Task: estimate the DFT-r2SCAN result for rhombohedral InSiP in R3m, no. 160.
Answer: 298.15 K entropy 80.97 J/(mol K)

Task: estimate the DFT-r2SCAN result for hexagonal titanium(II) telluride (TiTe) in P$\bar{6}$m2, no. 187.
Answer: 298.15 K entropy 64.10 J/(mol K)

Q: What does DFT-PBEsol give for trigonal Al$_{4}$AsP$_{3}$ in P3m1, no. 156?
A: The 298.15 K entropy is 184.96 J/(mol K).

Q: What does PET-OMAD-S (machine-learned potential) give for trigonal Ga$_{2}$BSb$_{3}$ in P3m1, no. 156?
A: The 298.15 K entropy is 201.96 J/(mol K).

Q: What does DFT-r2SCAN give for hexagonal IrPd in P$\bar{6}$m2, no. 187?
A: The 298.15 K entropy is 78.08 J/(mol K).

Task: estimate the PET-OMAD-S (machine-learned potential) result for tetragonal BaAl$_{2}$Te$_{4}$ in I422, no. 97.
Answer: 298.15 K entropy 298.27 J/(mol K)

Q: What does DFT-PBEsol give for trigonal copper indium selenide (CuInSe$_{2}$) in P3m1, no. 156?
A: The 298.15 K entropy is 162.84 J/(mol K).
As measured, CuInSe2 (I-42d) has a standard entropy of 158.2 J/(mol K) (298.15 K, adiabatic calorimetry).

Task: estimate the DFT-PBEsol result for trigonal Pb$_{2}$SnSe$_{3}$ in P$\bar{3}$m1, no. 164.
Answer: 298.15 K entropy 296.64 J/(mol K)

Q: What does DFT-PBEsol give for rhombohedral TiSiC$_{2}$ in R3m, no. 160?
A: The 298.15 K entropy is 49.20 J/(mol K).

Task: estimate the PET-OMAD-S (machine-learned potential) result for RuPt2 in P-3m1.
Answer: 298.15 K entropy 108.03 J/(mol K)

Task: estimate the PET-OMAD-S (machine-learned potential) result for hexagonal trisodium arsenide (Na$_{3}$As) in P6$_{3}$/mmc, no. 194.
Answer: 298.15 K entropy 160.04 J/(mol K)
Experiment gives it a standard entropy of 130 J/(mol K) (single crystal, 298.15 K).

Task: estimate the DFT (LDA) result for AlB2-type niobium diboride (NbB2) in P6/mmm, no. 191.
Answer: 298.15 K entropy 38.34 J/(mol K)
As measured, it has a standard entropy of 37.7 J/(mol K) (298 K).

Task: estimate the PET-OMAD-S (machine-learned potential) result for tetragonal Ba$_{4}$SSe$_{3}$ in P4/mmm, no. 123.
Answer: 298.15 K entropy 361.68 J/(mol K)

Task: estimate the DFT-r2SCAN result for rhombohedral AuInS$_{2}$ in R$\bar{3}$m, no. 166.
Answer: 298.15 K entropy 143.52 J/(mol K)

Q: What does DFT-r2SCAN give for tetragonal B$_{2}$AsP in P$\bar{4}$m2, no. 115?
A: The 298.15 K entropy is 49.76 J/(mol K).

Q: What does DFT-PBEsol give for 3R-copper(I) gallium oxide (CuGaO2)?
A: The 298.15 K entropy is 83.16 J/(mol K).
Experimentally, it has a standard entropy of 83.3 J/(mol K) (298 K).

Q: What does PET-OMAD-S (machine-learned potential) give for rhombohedral LuTlSe$_{2}$ in R$\bar{3}$m, no. 166?
A: The 298.15 K entropy is 197.88 J/(mol K).

Q: What does DFT-PBEsol give for NiAs-type scandium monotelluride (ScTe)?
A: The 298.15 K entropy is 74.50 J/(mol K).

Q: What does DFT-PBEsol give for PtCoO2 in R-3m?
A: The 298.15 K entropy is 67.68 J/(mol K).

Task: estimate the PET-OMAD-S (machine-learned potential) result for trigonal Al$_{2}$AsSb in P3m1, no. 156.
Answer: 298.15 K entropy 125.20 J/(mol K)

Q: What does DFT-r2SCAN give for hexagonal vanadium(II) selenide (VSe) in P$\bar{6}$m2, no. 187?
A: The 298.15 K entropy is 53.78 J/(mol K).

Task: estimate the PET-OMAD-S (machine-learned potential) result for tetragonal CsBe$_{4}$As$_{3}$ in P4/mmm, no. 123.
Answer: 298.15 K entropy 222.88 J/(mol K)

Q: What does DFT (LDA) give for rhombohedral Ca$_{2}$AsI in R$\bar{3}$m, no. 166?
A: The 298.15 K entropy is 154.00 J/(mol K).

Q: What does DFT-PBEsol give for trigonal HgCdS$_{2}$ in P3m1, no. 156?
A: The 298.15 K entropy is 160.32 J/(mol K).